Table 3. First electron affinity of some elements
Element	EA (kJ/mol)
scandium (Sc)	17
titanium (Ti)	7.3
vanadium (V)	51
chromium (Cr)	65